Task: estimate the harmonic phonons (r²SCAN+U, with PBEsol+U's Born charges) result for Mg<sub>14</sub>CdMnO<sub>16</sub> (space group P4/mmm, no. 123).
Answer: vibrational contribution to the entropy at T = 298 K from r2SCAN with a Hubbard U correction 490 J/(mol K), phonon heat capacity at 298 K in the harmonic approximation (r2SCAN+U) 608 J/(mol K), lowest phonon frequency at cell-doubling wave vectors (r2SCAN+U, negative if imaginary) 94 cm^-1, ratio of upper to lower edge of the lowest phonon band gap (r2SCAN+U, 1 if no gap) 1.02, highest Γ-point phonon frequency without LO-TO splitting (r2SCAN+U) 641 cm^-1 and r2SCAN+U most negative phonon frequency (0 if no imaginary modes) 0 cm^-1

Task: estimate the harmonic phonons (r²SCAN+U, with PBEsol+U's Born charges) result for GdV<sub>2</sub>O<sub>4</sub> (space group Fddd, no. 70).
Answer: vibrational contribution to the entropy at T = 298 K from r2SCAN with a Hubbard U correction 140.0 J/(mol K), phonon heat capacity at 298 K in the harmonic approximation (r2SCAN+U) 138.6 J/(mol K), lowest phonon frequency at cell-doubling wave vectors (r2SCAN+U, negative if imaginary) 44 cm^-1, ratio of upper to lower edge of the lowest phonon band gap (r2SCAN+U, 1 if no gap) 1, highest Γ-point phonon frequency without LO-TO splitting (r2SCAN+U) 650 cm^-1 and r2SCAN+U most negative phonon frequency (0 if no imaginary modes) 0 cm^-1

Task: estimate the harmonic phonons (r²SCAN+U, with PBEsol+U's Born charges) result for Li3UF6 (space group P21/m, #11).
Answer: vibrational contribution to the entropy at T = 298 K from r2SCAN with a Hubbard U correction 224 J/(mol K), phonon heat capacity at 298 K in the harmonic approximation (r2SCAN+U) 208 J/(mol K), lowest phonon frequency at cell-doubling wave vectors (r2SCAN+U, negative if imaginary) 26 cm^-1, ratio of upper to lower edge of the lowest phonon band gap (r2SCAN+U, 1 if no gap) 1, highest Γ-point phonon frequency without LO-TO splitting (r2SCAN+U) 605 cm^-1 and r2SCAN+U most negative phonon frequency (0 if no imaginary modes) 0 cm^-1

Task: estimate the harmonic phonons (r²SCAN+U, with PBEsol+U's Born charges) result for CoTi2O5 (space group Cmcm).
Answer: vibrational contribution to the entropy at T = 298 K from r2SCAN with a Hubbard U correction 140.0 J/(mol K), phonon heat capacity at 298 K in the harmonic approximation (r2SCAN+U) 149.6 J/(mol K), lowest phonon frequency at cell-doubling wave vectors (r2SCAN+U, negative if imaginary) 64 cm^-1, ratio of upper to lower edge of the lowest phonon band gap (r2SCAN+U, 1 if no gap) 1, highest Γ-point phonon frequency without LO-TO splitting (r2SCAN+U) 776 cm^-1 and r2SCAN+U most negative phonon frequency (0 if no imaginary modes) 0 cm^-1

Q: What does harmonic phonons (r²SCAN+U, with PBEsol+U's Born charges) give for pyrophanite (manganese titanate) (MnTiO3) (space group R-3, no. 148)?
A: The vibrational contribution to the entropy at T = 298 K from r2SCAN with a Hubbard U correction is 90.0 J/(mol K), the phonon heat capacity at 298 K in the harmonic approximation (r2SCAN+U) is 95.5 J/(mol K), the lowest phonon frequency at cell-doubling wave vectors (r2SCAN+U, negative if imaginary) is 105 cm^-1, the ratio of upper to lower edge of the lowest phonon band gap (r2SCAN+U, 1 if no gap) is 1, the highest Γ-point phonon frequency without LO-TO splitting (r2SCAN+U) is 676 cm^-1 and the r2SCAN+U most negative phonon frequency (0 if no imaginary modes) is 0 cm^-1.
Experiment gives it a standard entropy of 105.9 J/(mol K) (298 K), a heat capacity of 99.82 J/(mol K) (298 K) and a highest zone-centre phonon of 684 cm⁻¹ (ilmenite, ceramic, 300 K, Raman spectroscopy).

Task: estimate the harmonic phonons (r²SCAN+U, with PBEsol+U's Born charges) result for MnTe2O5 (space group P42/nbc).
Answer: vibrational contribution to the entropy at T = 298 K from r2SCAN with a Hubbard U correction 188.8 J/(mol K), phonon heat capacity at 298 K in the harmonic approximation (r2SCAN+U) 157.6 J/(mol K), lowest phonon frequency at cell-doubling wave vectors (r2SCAN+U, negative if imaginary) 23 cm^-1, ratio of upper to lower edge of the lowest phonon band gap (r2SCAN+U, 1 if no gap) 1.15, highest Γ-point phonon frequency without LO-TO splitting (r2SCAN+U) 769 cm^-1 and r2SCAN+U most negative phonon frequency (0 if no imaginary modes) 0 cm^-1

Q: What does harmonic phonons (r²SCAN+U, with PBEsol+U's Born charges) give for orthorhombic cerium(III) vanadium(III) oxide (CeVO3)?
A: The vibrational contribution to the entropy at T = 298 K from r2SCAN with a Hubbard U correction is 102.0 J/(mol K), the phonon heat capacity at 298 K in the harmonic approximation (r2SCAN+U) is 99.5 J/(mol K), the lowest phonon frequency at cell-doubling wave vectors (r2SCAN+U, negative if imaginary) is 68 cm^-1, the ratio of upper to lower edge of the lowest phonon band gap (r2SCAN+U, 1 if no gap) is 1.02, the highest Γ-point phonon frequency without LO-TO splitting (r2SCAN+U) is 676 cm^-1 and the r2SCAN+U most negative phonon frequency (0 if no imaginary modes) is 0 cm^-1.
Measurements on it find a standard entropy of 116.7 J/(mol K) (298 K) and a heat capacity of 108.6 J/(mol K) (298 K).

Task: estimate the harmonic phonons (r²SCAN+U, with PBEsol+U's Born charges) result for Li<sub>2</sub>CrO<sub>3</sub> (space group C2/c, no. 15).
Answer: vibrational contribution to the entropy at T = 298 K from r2SCAN with a Hubbard U correction 87.0 J/(mol K), phonon heat capacity at 298 K in the harmonic approximation (r2SCAN+U) 106.8 J/(mol K), lowest phonon frequency at cell-doubling wave vectors (r2SCAN+U, negative if imaginary) 90 cm^-1, ratio of upper to lower edge of the lowest phonon band gap (r2SCAN+U, 1 if no gap) 1.09, highest Γ-point phonon frequency without LO-TO splitting (r2SCAN+U) 808 cm^-1 and r2SCAN+U most negative phonon frequency (0 if no imaginary modes) 0 cm^-1

Q: What does r²SCAN+U, harmonic give for AgCu<sub>2</sub>(O<sub>2</sub>)(SO<sub>4</sub>)<sub>2</sub> (space group P-1, no. 2)?
A: The vibrational contribution to the entropy at T = 298 K from r2SCAN with a Hubbard U correction is 320 J/(mol K), the lowest phonon frequency at cell-doubling wave vectors (r2SCAN+U, negative if imaginary) is 7 cm^-1, the ratio of upper to lower edge of the lowest phonon band gap (r2SCAN+U, 1 if no gap) is 1.2, the highest Γ-point phonon frequency without LO-TO splitting (r2SCAN+U) is 1212 cm^-1, the r2SCAN+U most negative phonon frequency (0 if no imaginary modes) is 0 cm^-1 and the minimum Γ-point optical phonon frequency using r2SCAN with a Hubbard U correction (imaginary modes negative) is 7 cm^-1.